Simulation summary

| Compound | Space group | System | experiment | Method | Remark | Result |
|---|---|---|---|---|---|---|
| Cu3AsSe2S2 | C2 | holes | - | r²SCAN + spin-orbit coupling | The undoped crystal's own electrons and holes change the coefficient by 10 μV/K or more up to 10²¹ per cm³ at 300 K, up to 10²¹ at 600 K and up to 10²¹ at 900 K, and the second set's often at heavier doping and lower temperature too. Those values hang on the overlap, and on giving electrons and holes the same relaxation time. r2SCAN can close a real gap. HSE06 gives these bands a gap of 0.21 eV | thermopower at 600 K for a doping level of 1e+18 cm⁻³ 43 uV/K; thermopower at 600 K for a doping level of 1e+19 cm⁻³ 44 uV/K; thermopower at 600 K for a doping level of 1e+20 cm⁻³ 49 uV/K; thermopower at 600 K for a doping level of 1e+21 cm⁻³ 69 uV/K |
| LaVGe3 | P63/mmc | (0001) surface, ending in LaGe3 over V | - | DFT (r2SCAN) | - | E_vac − EF 3.63 eV |
| BiO3Sc | R-3, no. 148 | - | - | vdW-DF-cx | - | ρ 7.32 g/cm³; decomposition energy (negative if stable) 72 meV/atom |
| Ce4NpO10 | I4/mmm | - | - | DFT (r2SCAN) | - | volume 13.4 Å³/atom |
| NbRh2Pt | P4/mmm | - | - | DFT (r2SCAN) | - | shear modulus 142 GPa; E 365 GPa; lateral contraction ratio ν 0.28; ρ 13.8 g/cm³; hydrostatic bulk modulus 276 GPa; A^U 0.24 |
| ZrSi2(001) on top of Mg2Si(111) | - | - | - | r²SCAN+rVV10 with HSE06 band edges | this method failed a lab check: a barrier's change between two metals on one substrate | Schottky barrier to the conduction band 0.40 eV; Schottky barrier to the valence band 0.14 eV |
| PSb3Y4 | Cmmm, no. 65 | - | - | hybrid DFT (HSE06) | - | calculated Eg 0.00 eV |
| LuSBr | Pmmn | at 300 K | - | r²SCAN+rVV10 | - | lattice heat conductivity 4.5 W/(m K); lattice contribution to thermal conductivity in the isotopically pure limit 4.6 W/(m K); lattice thermal conductivity at a grain size of 100 nm 3.1 W/(m K); lattice thermal diffusivity αL 3.2 mm²/s; CV per unit volume 1.42 MJ/(m³ K); heat-capacity-weighted anharmonic linewidth (% of frequency) 1.3 |
| ZnC2O4N4H6 | Pc, no. 7 | n-type carriers | - | HSE06 + spin-orbit coupling | - | thermopower at 300 K for a doping level of 1e+18 cm⁻³ -591 uV/K; thermopower at 300 K for a doping level of 1e+19 cm⁻³ -393 uV/K; thermopower at 300 K for a doping level of 1e+20 cm⁻³ -201 uV/K; thermopower at 300 K for a doping level of 1e+21 cm⁻³ -50 uV/K |
| Fe3RhIr6 | P21/m | - | - | DFT (r2SCAN) | - | unsigned on-site spin magnetic moment (Rh, w/ SOC) 0.18 Bohr magnetons |
| MoSi2(110)/Si(001) interface with Bi substituted for Si | - | 1.12×10¹⁴ atoms/cm² | - | DFT (r2SCAN) | a nearly equal site gives another shift; an idealized interface; this method failed its lab check | electron injection barrier at the contact 0.52 eV; ΦBp 0.26 eV |
| PS4Sr | P-1, no. 2 | (110) slab, 10.8 Å slab | - | hybrid DFT (HSE06) | - | mean nearest-neighbour distance 2.194 Å; height difference between the highest and lowest nuclei in the film 8.820 Å; minimum distance between any two atoms 2.000 Å |
| Nb3VO8 | Cm | - | - | r²SCAN+U | - | magnetic moment per atom 0.25 μ_B/atom |
| Na2CaV4O12 | P4/nbm | - | band gap = 2.92 eV (powder), optical gap = 2.92 eV (at an unstated temperature, on a polycrystal) | hybrid DFT (HSE06) | - | calculated Eg (direct) 4.44 eV; calculated electronic band gap Eg with SOC included 4.43 eV |
| KMo3S3 | P63/m | electrons | - | r²SCAN + spin-orbit coupling | The undoped crystal's own electrons and holes change the coefficient by 10 μV/K or more up to 10²⁰ per cm³ at 300 K, up to 10²⁰ at 600 K and up to 10²⁰ at 900 K, and the second set's often at heavier doping and lower temperature too. Those values hang on the overlap, and on giving electrons and holes the same relaxation time. r2SCAN can close a real gap. HSE06 gives these bands no gap | maximum power factor per unit relaxation time (PF/τ) at 600 K 4.0 ×10¹⁰ W/(m K² s); maximum power factor per unit relaxation time (PF/τ) at 900 K 2.0 ×10¹⁰ W/(m K² s) |
| MgZn3Zr | Cmcm, no. 63 | - | - | DFT (r2SCAN) | - | ρλ along the worst axis 35.9 ×10⁻¹⁶ Ω m² |
| CrFeV2 | C2, no. 5 | - | - | DFT (r2SCAN) | - | volume 11.8 Å³/atom |
| In3SbTe2 | P-3m1, no. 164 | - | - | DFT (r2SCAN) | - | cell length a 4.370 Å; lattice parameter c 10.66 Å; ρ 6.791 g/cm³; mean nearest-neighbour distance 3.058 Å |
| Ba2MnO4 | I4/mmm | (100) surface, 9.8 Å film | - | HSE03 | not the ground state | calculated Eg 0.00 eV |
| AlFeOsTi | F-43m, no. 216 | biaxially strained by +1.2% in the (001) plane | - | DFT (r2SCAN) | - | electronic density of states near the Fermi level (within about 0.2 eV) 0.664 states/eV per atom; mean magnitude of the group velocity on the Fermi surface 2.522 10⁵ m/s; spin polarization P close to the Fermi level -87.14 %; max. atomic spin moment ms 1.481 Bohr magnetons; orbital magnetic moment of the most magnetic element 0.091 Bohr magnetons; strain energy 3.485 meV/atom |
| Nb2SnTi | P42/mmc, no. 131 | - | - | DFT (r2SCAN) | - | volume 18.4 Å³/atom |
| Cu2GeO3 | Cc, no. 9 | - | - | r²SCAN + spin-orbit coupling | The undoped crystal's own electrons and holes change the coefficient by 10 μV/K or more up to 10¹⁸ per cm³ at 300 K, up to 10²⁰ at 600 K and up to 10²¹ at 900 K, and the second set's often at heavier doping and lower temperature too. Those values, of which some even have their sign reversed, hang on the gap, and on giving electrons and holes the same relaxation time. r2SCAN usually makes a gap too narrow. HSE06 gives these bands a gap of 1.53 eV | smallest eigenvalue of the σ/τ tensor at zero doping and 300 K 0.0065 ×10¹⁸ per Ω m s; smallest eigenvalue of the σ/τ tensor at zero doping and 600 K 0.36 ×10¹⁸ per Ω m s; smallest eigenvalue of the σ/τ tensor at zero doping and 900 K 1.7 ×10¹⁸ per Ω m s |
| CsHgAsO4 | P-1 | - | - | DFT (r2SCAN) | - | enthalpy of formation -1.33 eV per atom |
| GaO3Sc | Pnma, no. 62 | - | - | DFT (r2SCAN) | - | bulk modulus B 209 GPa |